Simulation summary

## Ag2ZnPbO4 in I-4
DFT-r2SCAN results
density: 7.429 g/cm³
mean distance to the nearest neighbour: 2.069 Å
lattice constant a: 5.330 Å
lattice constant c: 8.689 Å
mean distance from the O site to its 4 nearest neighbours: 2.187 Å

## LiSrAs in Pnma
r2SCANh results
net magnetic moment: 0.00 μB/atom

## Ti3AgN in Cmcm
DFT-r2SCAN results
reflectance (450 nm): 49 %
reflectance (550 nm): 52 %
reflectance (633 nm): 57 %
reflectance (650 nm): 58 %

## hexagonal MnPtGa in P63/mmc
PBEsol+DMFT at 600 K with a fixed double counting results
magnetic ions' share of the states at the poorer edge of the gap by DMFT, taken as 0 if there is no gap or a wide band sets it: 0.00 %
mean lasting moment of the Mn atoms by DMFT: 3.73 μB

## ordered BaMg1.5Zn0.5Ge2 in P-4m2
DFT-r2SCAN results
field gradient Vzz (Ba): 2.91 ×10²¹ V/m²
field gradient's asymmetry (Ba): 0.33
quadrupole coupling size (Ba): 16.6 MHz
highest NQR line (Ba): 8.45 MHz
field gradient Vzz (Zn): -0.02 ×10²¹ V/m²

## RhSF in P3m1, vacant Rh site
r2SCAN+rVV10 with HSE06 band edges results
unpaired electrons (charge -1): 2
unpaired electrons (charge -2): 1

## InAs/AlAs0.5625Sb0.4375 on InP(001)
HSE06 + SOC results
electron barrier from the first layer into the second: 1.02 eV
hole barrier from the first layer into the second: 0.216 eV
calculated first layer's gap: 0.319 eV
calculated second layer's gap: 1.55 eV

## δ-Ti3Hg in Pm-3m
DFT-r2SCAN results
magnetisation: 0.67 T
spin polarisation at Fermi level: 67 %

## ordered LuTe0.5S0.5 in R3m, in the unit cell of Sc2TeS
PET-MAD-S 1.6 (machine-learned potential) results
lowest optical phonon at the zone centre (negative if imaginary): 118.8 cm⁻¹

## Mo2CrN in P63/mmc
vdW-DF-cx results
remark: doubtful: it includes the strain energy of another functional's geometry
formation energy: -0.04 eV/atom

## 2H-WS2 in P63/mmc
optB86b-vdW results
volume: 18.1 Å³/atom
lab value: volume = 17.68 Å³/atom (diffraction)

## Mn5Si3-type Zr5Si3 in P63/mcm, Bi substituting for Zr (8-fold site), 10% Bi
AM05 results
density of states within about 0.4 eV of the Fermi level: 0.666 states/eV per atom

## L21 ScPd2In
DFT-r2SCAN results
electron phonon coupling lambda: 0.45
three lowest branches share of lambda: 54 %
superconducting temperature: 0.38 K
superconducting temperature anisotropic: 0.49 K
superconducting temperature by McMillan's formula: 0.45 K
superconducting temperature by Allen and Dynes formula: 0.46 K

## Sr3GaN3 in P63/m, electron transport
r2SCAN + SOC results
remark: The undoped crystal's own electrons and holes change the coefficient by 10 μV/K or more up to 10¹⁸ per cm³ at 900 K, and the second set's often at heavier doping and lower temperature too. Those values hang on the gap, and on giving electrons and holes the same relaxation time. r2SCAN usually makes a gap too narrow. HSE06 gives these bands a gap of 1.43 eV
Seebeck coefficient at 300 K (doping 1e+18 per cm³): -314 μV/K
Seebeck coefficient at 300 K (doping 1e+19 per cm³): -137 μV/K
Seebeck coefficient at 300 K (doping 1e+20 per cm³): -38 μV/K

## ZnCN2 in I-42d, Al substituting for Zn, in equilibrium with the competing phases the host would decompose into
r2SCAN with HSE06 band edges results
remark: further charges may be stable
formation energy with Fermi level in mid gap: 1.17 eV

## inverse spinel NiAl2O4(110) in P4122, Al-terminated, with 2 O beneath, from the bulk band edges
r2SCAN+U results
surface ionization energy: 6.05 eV

## Ca3NiCu in P21/m
DFT-r2SCAN results
formation energy: -0.04 eV/atom

## Sr2Ir3AgGe4 in P-4m2
DFT-r2SCAN results
states at the Fermi level: 0.57 per eV per atom

## Ti2PtAuAl2 in P-6m2
DFT-r2SCAN results
shear modulus: 67.1 GPa
Young's modulus: 176 GPa
Poisson ratio: 0.31
density: 9.44 g/cm³
hydrostatic bulk modulus: 153 GPa
universal anisotropy index: 0.39

## Pd6CoNi2Sn3 in C2/m
BLYP results
calculated band gap: 0.00 eV

## SrAuF6 in C2/m
DFT-r2SCAN results
mean Bader basin volume (Sr): 16.7 Å³
mean Bader basin volume (Au): 13.3 Å³
mean Bader basin volume (F): 13.9 Å³

## HfSe2(0001) on top of AlInAs2(100) [zincblende (110)]
r2SCAN+rVV10 with HSE06 band edges results
valence offset (film less substrate): -0.486 eV
conduction offset (film less substrate): -0.885 eV

## C11H12O3 in P21
r2SCAN+rVV10 results
mean Bader basin volume (C): 7.9 Å³
mean Bader basin volume (H): 6.6 Å³
mean Bader basin volume (O): 17.9 Å³

## Sc6ReO12 in R-3
r2SCAN shifted to the HSE06 gap results
refractive index at long wavelengths: 2.18
electronic permittivity: 4.77
refractive index at 589 nm: 2.26
birefringence at long wavelengths: 0.036
birefringence at 589 nm: 0.023
onset of direct absorption at 1 per μm: 1.79 eV

## monolayer HfNCl stacked on monolayer BiTeI
r2SCAN+rVV10 results
binding energy: 11.1 meV/Å²
spacing: 3.53 Å
interface dipole: -0.0523 eV

## MgSc2ZrO6 in R3
DFT-r2SCAN results
density: 4.295 g/cm³
mean distance to the nearest neighbour: 2.052 Å
lattice constant a: 5.327 Å
lattice constant c: 14.23 Å
mean distance from the Zr site to its 6 nearest neighbours: 2.114 Å

## C5H7ClNO4PZn in P21/c
r2SCAN+rVV10 results
shear modulus: 8.7 GPa
Young's modulus: 23.0 GPa
Poisson ratio: 0.32
density: 2.15 g/cm³
hydrostatic bulk modulus: 19.4 GPa
universal anisotropy index: 1.2

## Y5Ni2Ga in I4/mcm
DFT-r2SCAN results
formation energy: -0.37 eV/atom

## Cu3MnO6 in Cmmm
r2SCAN+U results
net magnetic moment: 0.05 μB/atom

## Cs2AuCuTeSe in Cm, (1+1) SL
DFT-HSE06 results
volume: 42.4 Å³/atom

## CaVMnP2 in I-4m2
DFT-r2SCAN results
states at the Fermi level: 0.39 per eV per atom

## Ti3W2ReSi12 in P2
r2SCAN, with independent particles results
film's extinction coefficient k at 365 nm: 2.37
film's refractive index n at 365 nm: 3.95